First-principles data

[PET-OMAD-S (machine-learned potential)] Pb3CdS4 (R-3m, rhombohedral): frequency of the lowest Γ-point optical mode (negative values denote imaginary frequencies) = 39.70 cm^-1, direction-averaged CLTE at 300 K = 21.02 ppm/K, mean Gruneisen parameter ⟨γ⟩ (300 K) = 2.244, isobaric heat capacity at 300 K = 201.28 J/(mol K), entropy at 298.15 K = 350.16 J/(mol K)
[GGA-PBEsol] CaAlSiH (P3m1, trigonal): frequency of the lowest Γ-point optical mode (negative values denote imaginary frequencies) = 182.4 cm^-1, direction-averaged CLTE at 300 K = 14.54 ppm/K, CTE perpendicular to c at 300 K = 7.443 ppm/K, linear expansion coefficient α∥c at 300 K = 28.75 ppm/K, mean Gruneisen parameter ⟨γ⟩ (300 K) = 1.153, isobaric heat capacity at 300 K = 74.16 J/(mol K)
[GGA-PBEsol] ordered Ga0.5Al0.5P (P3m1, trigonal): frequency of the lowest Γ-point optical mode (negative values denote imaginary frequencies) = 85.77 cm^-1, direction-averaged CLTE at 300 K = 3.636 ppm/K, CTE perpendicular to c at 300 K = 3.726 ppm/K, linear expansion coefficient α∥c at 300 K = 3.458 ppm/K, mean Gruneisen parameter ⟨γ⟩ (300 K) = 0.537, isobaric heat capacity at 300 K = 42.56 J/(mol K)
[GGA-PBEsol] PdTe2 (P-3m1), at 0.5 GPa: frequency of the lowest Γ-point optical mode (negative values denote imaginary frequencies) = 81.69 cm^-1, direction-averaged CLTE at 300 K = 12.10 ppm/K, mean Gruneisen parameter ⟨γ⟩ (300 K) = 1.502, isobaric heat capacity at 300 K = 74.73 J/(mol K), entropy at 298.15 K = 124.26 J/(mol K) [observed: PdTe2 (Cd(OH)2 (C6) type, P-3m1) at ambient pressure: linear thermal expansion coefficient = 30 10⁻⁶/K (along c, 293 to 557 K, high-temperature X-ray diffraction); PdTe2 (P-3m1) at ambient pressure: standard entropy = 30.25 cal/(mol K) (298 K); PdTe2 (merenskyite, P-3m1) at ambient pressure: heat capacity = 76.6 J/(mol K) (298.15 K)]
[GGA-PBEsol] delafossite CuAlO2 (R-3m): frequency of the lowest Γ-point optical mode (negative values denote imaginary frequencies) = 154.8 cm^-1, direction-averaged CLTE at 300 K = 6.582 ppm/K, CTE perpendicular to c at 300 K = 9.093 ppm/K, linear expansion coefficient α∥c at 300 K = 1.562 ppm/K, mean Gruneisen parameter ⟨γ⟩ (300 K) = 1.157, isobaric heat capacity at 300 K = 71.36 J/(mol K) [observed: linear thermal expansion coefficient = 11 10⁻⁶/K (delafossite, along a), linear thermal expansion coefficient = 4.1 10⁻⁶/K (delafossite, along c)]
[GGA-PBEsol] ordered In0.75Al0.25P (P3m1, trigonal): frequency of the lowest Γ-point optical mode (negative values denote imaginary frequencies) = 43.83 cm^-1, direction-averaged CLTE at 300 K = 3.790 ppm/K, CTE perpendicular to c at 300 K = 3.806 ppm/K, linear expansion coefficient α∥c at 300 K = 3.757 ppm/K, mean Gruneisen parameter ⟨γ⟩ (300 K) = 0.525, isobaric heat capacity at 300 K = 44.48 J/(mol K)
[PET-OMAD-S (machine-learned potential)] Ga3N2As (I-4m2, tetragonal): frequency of the lowest Γ-point optical mode (negative values denote imaginary frequencies) = 97.50 cm^-1, direction-averaged CLTE at 300 K = 5.633 ppm/K, mean Gruneisen parameter ⟨γ⟩ (300 K) = 0.891, isobaric heat capacity at 300 K = 123.24 J/(mol K), entropy at 298.15 K = 140.34 J/(mol K)
[GGA-PBEsol] D022 TiAl3: frequency of the lowest Γ-point optical mode (negative values denote imaginary frequencies) = 202.9 cm^-1, direction-averaged CLTE at 300 K = 10.57 ppm/K, CTE perpendicular to c at 300 K = 10.69 ppm/K, linear expansion coefficient α∥c at 300 K = 10.32 ppm/K, mean Gruneisen parameter ⟨γ⟩ (300 K) = 1.495, isobaric heat capacity at 300 K = 89.92 J/(mol K) [observed: linear thermal expansion coefficient = 13.5 10⁻⁶/K, linear thermal expansion coefficient = 14 10⁻⁶/K, heat capacity = 90.48 J/(mol K) (powder, 298.15 K, adiabatic calorimetry)]
[PET-OMAD-S (machine-learned potential)] SrMg2Sb2 (P-3m1): frequency of the lowest Γ-point optical mode (negative values denote imaginary frequencies) = 75.05 cm^-1, direction-averaged CLTE at 300 K = 16.81 ppm/K, CTE perpendicular to c at 300 K = 9.170 ppm/K, linear expansion coefficient α∥c at 300 K = 32.09 ppm/K, mean Gruneisen parameter ⟨γ⟩ (300 K) = 1.430, isobaric heat capacity at 300 K = 121.60 J/(mol K)
[GGA-PBEsol] Zn3STe2 (I-4m2, tetragonal): frequency of the lowest Γ-point optical mode (negative values denote imaginary frequencies) = 51.66 cm^-1, direction-averaged CLTE at 300 K = 8.150 ppm/K, mean Gruneisen parameter ⟨γ⟩ (300 K) = 0.888, isobaric heat capacity at 300 K = 142.92 J/(mol K), entropy at 298.15 K = 225.36 J/(mol K)
[GGA-PBEsol] MoSi2-type Hf2Cu (I4/mmm): frequency of the lowest Γ-point optical mode (negative values denote imaginary frequencies) = 125.9 cm^-1, direction-averaged CLTE at 300 K = 8.493 ppm/K, mean Gruneisen parameter ⟨γ⟩ (300 K) = 1.473, isobaric heat capacity at 300 K = 74.64 J/(mol K), entropy at 298.15 K = 123.30 J/(mol K)
[PET-OMAD-S (machine-learned potential)] PdHg2 (P4/mmm): frequency of the lowest Γ-point optical mode (negative values denote imaginary frequencies) = 43.84 cm^-1, direction-averaged CLTE at 300 K = 13.13 ppm/K, CTE perpendicular to c at 300 K = 19.84 ppm/K, linear expansion coefficient α∥c at 300 K = -0.303 ppm/K, mean Gruneisen parameter ⟨γ⟩ (300 K) = 1.693, isobaric heat capacity at 300 K = 74.76 J/(mol K)